compound; space group; case; measured; functional; remark; result
Zr4ZnC2S; P-6m2; -; -; DFT-r2SCAN; -; "Vzz at the S nucleus 2.78 ×10²¹ V/m²; sulfur electric field gradient (EFG) asymmetry parameter 0.00; magnitude of the S quadrupole coupling constant 4.67 MHz; frequency of the uppermost S NQR line 2.33 MHz"
Sc2CoIr; Fm-3m; -; -; DFT-r2SCAN; -; atomic volume 16.1 Å3/atom
C6H8N10S2Zn; P-1; -; -; r2SCAN+rVV10; -; B0 15 GPa
C4H16Cl2N8NiS4; I4; -; -; r2SCAN+rVV10; -; "Vzz at the Ni nucleus 4.11 ×10²¹ V/m²; nickel electric field gradient (EFG) asymmetry parameter 0.00; magnitude of the Ni quadrupole coupling constant 16.1 MHz; frequency of the uppermost Ni NQR line 8.04 MHz; Vzz at the C nucleus 2.98 ×10²¹ V/m²; carbon electric field gradient (EFG) asymmetry parameter 0.28"
CePrN2; R-3m; -; -; DFT-r2SCAN; -; "σ_abs/V for a small spherical nanoparticle in water at λ = 400–700 nm 15 μm²/μm³; σ_abs/V for a small spherical nanoparticle in water at λ = 700–1350 nm 12 μm²/μm³"
CaCN2; R-3m; N vacancy; -; r2SCAN with HSE06 band edges; -; "ZPL (h⁺ capture at q = 0) 3.68 eV; Franck–Condon relaxation energy on hole trapping by the 0 charge state 1.09 eV; average phonon energy for hole capture in charge state 0 119 meV; classical nonradiative hole-trapping barrier (defect charge 0 before capture) 1.53 eV; PL band maximum ħω_max for radiative capture of a VBM hole in charge state 0 2.59 eV; photoluminescence linewidth at room temperature for recombination of a valence-band hole with the defect in charge state 0 0.86 eV"
3R-moly disulfide; R3m; -; -; HSE06+SOC; -; S_undoped(900 K) with DOS scattering 634 μV/K
Bi2VTe5; P-3m1; -; -; r2SCAN+rVV10; -; formation energy per atom -0.28 eV atom⁻¹
tetragonal scheelite bismuth vanadium tetraoxide; I4_1/a; -; BiVO4 (Pbcn): volume = 13.46 Å³/atom (diffraction); DFT-r2SCAN; -; atomic volume 12.7 Å3/atom
GaSi2O4(AsO4); P3_2; -; -; r2SCAN+rVV10; -; "mass density 3.56 g/cm^3; formation energy ΔEcp relative to the most competing phases 67 meV per atom; atomisation energy per atom 5.52 eV atom⁻¹"
RbV3O8; P2_1/m; p-type carriers; -; r2SCAN+SOC; The holes are so heavy that they may hop rather than move in bands, which the calculation assumes; "600 K Seebeck coefficient when doped to 1e+18 carriers per cubic centimeter 809 μV/K; 600 K Seebeck coefficient when doped to 1e+19 carriers per cubic centimeter 611 μV/K; 600 K Seebeck coefficient when doped to 1e+20 carriers per cubic centimeter 412 μV/K; 600 K Seebeck coefficient when doped to 1e+21 carriers per cubic centimeter 213 μV/K"
TiTa2V2B6; Cmmm; -; -; DFT-r2SCAN; -; "CIELAB lightness 76; a* 2; color parameter b* 3; C* 3"
Ba2RhPdGa; P4/nmm; (101)-oriented surface, thickness t = 8.5 Å; -; vdW-DF2; doubtful: it includes the strain energy of another functional's geometry; surface energy σ 0.72 J m⁻²
Nb2MoRh; P4/mmm; -; -; DFT-r2SCAN; -; atomic volume 16.3 Å3/atom
RbYNiS3; P2_1/m; -; -; r2SCAN+rVV10; -; "b-axis hole effective mass 0.71 m_0; hole effective mass mh* at 5° to the [101] axis 12 m_0"
YCuAu4Ga2; R-3m; -; -; DFT-r2SCAN; -; "reflectivity for light of wavelength 450 nm 55 %; reflectivity for light of wavelength 550 nm 61 %; reflectivity for light of wavelength 633 nm 76 %; reflectivity for light of wavelength 650 nm 78 %"
CdBeSe2; Pmn2_1; -; -; DFT-r2SCAN; -; "elastic constant C44 38.9 GPa; elastic constant C55 35.4 GPa; elastic constant C66 17.2 GPa"
ScZrCo; Cm; -; -; DFT-r2SCAN; -; density of states at the Fermi level 0.86 per eV per atom
a-O66.67Ti33.33; -; Na_{i}, mean of the individual site values; -; DFT-HSE06; "this method failed its lab check; a learned potential made the glass; the carrier often lies away from the defect"; "E(+1/0) - E_VBM 3.55 eV; donor ionization energy (+1/0) 0.69 eV"
ZrNi4Ge2; P4_2/mnm; -; -; DFT-r2SCAN; -; "reflectivity for light of wavelength 450 nm 46 %; reflectivity for light of wavelength 550 nm 51 %; reflectivity for light of wavelength 633 nm 58 %; reflectivity for light of wavelength 650 nm 59 %"
La3RuAl3Ge2; P-62m; -; -; DFT-r2SCAN; -; "Vzz at the La nucleus 4.55 ×10²¹ V/m²; lanthanum electric field gradient (EFG) asymmetry parameter 0.72; magnitude of the La quadrupole coupling constant 22.6 MHz; frequency of the uppermost La NQR line 4.59 MHz; Vzz at the Ru nucleus -4.29 ×10²¹ V/m²; ruthenium electric field gradient (EFG) asymmetry parameter 0.00"
CsCuZnS2; Cmme; -; -; r2SCAN+rVV10; -; "occupation n_5p per Cs atom 6.0; mean energy of the filled cesium 5p states measured from the valence band edge -8.63 eV; occupation n_3d per Cu atom 9.7; mean energy of the filled copper 3d states measured from the valence band edge -1.54 eV; occupation n_3d per Zn atom 10; mean energy of the filled zinc 3d states measured from the valence band edge -6.62 eV"
NaMn5S8; P1; -; -; DFT-r2SCAN; -; "bulk/shear modulus ratio 1.72; longitudinal acoustic velocity 4.38 km/s; speed of sound (transverse waves) 2.51 km/s; mean sound speed 2.78 km/s; ΘD 309 K; minimum lattice thermal conductivity 0.73 W/m-K"
BaMnSi2S6; C2/c; at a temperature of 600 K; -; DFT-r2SCAN; -; "cubic force at classical thermal amplitudes (% of harmonic) 25; percent 4-phonon contribution to τ⁻¹ of heat-carrying phonons 18; Wigner coherence term as a percentage of total κL 35"
C12H12N2Te2; P-1; -; -; HSE06+D3(BJ); doubtful: the cell may not be fully relaxed; computed band gap Eg 2.12 eV
La3RhPd; P21/c; -; -; DFT-r2SCAN; -; "intraband plasma frequency 1.81 eV; Fermi velocity vF (rms) 2.07 ×10⁵ m/s; product of electrical resistivity ρ and carrier mean free path λ 34.0 ×10⁻¹⁶ Ω m²; minimum plasma frequency 1.68 eV; maximum plasma energy ħω_p 1.98 eV; figure of merit ρλ along the optimal transport axis 28.6 ×10⁻¹⁶ Ω m²"
Fe3Pd4Cu; I4/mmm; -; -; DFT-r2SCAN; -; atomic volume 13.6 Å3/atom
AuAlS2; C2/m; -; -; HISS; -; B0 92 GPa
Ag4Hg2SeSI4; Cm; -; -; DFT-PBEsol; -; average electron effective mass 0.20 m_0
NbTcS4; Pm; -; -; r2SCAN+SOC; -; "SOC-induced valence-band spin splitting 0.00 meV; conduction-band spin splitting Δc 26 meV; spin-splitting parameter α of the conduction band 0.09 eV Å"
Ta3Ru; P4/mmm; -; -; DFT-HSE06; -; atomic volume 16.8 Å3/atom
Ag2HgCl2Br2; C2; -; -; DFT-HSE06; -; computed lowest direct bandgap 2.653 eV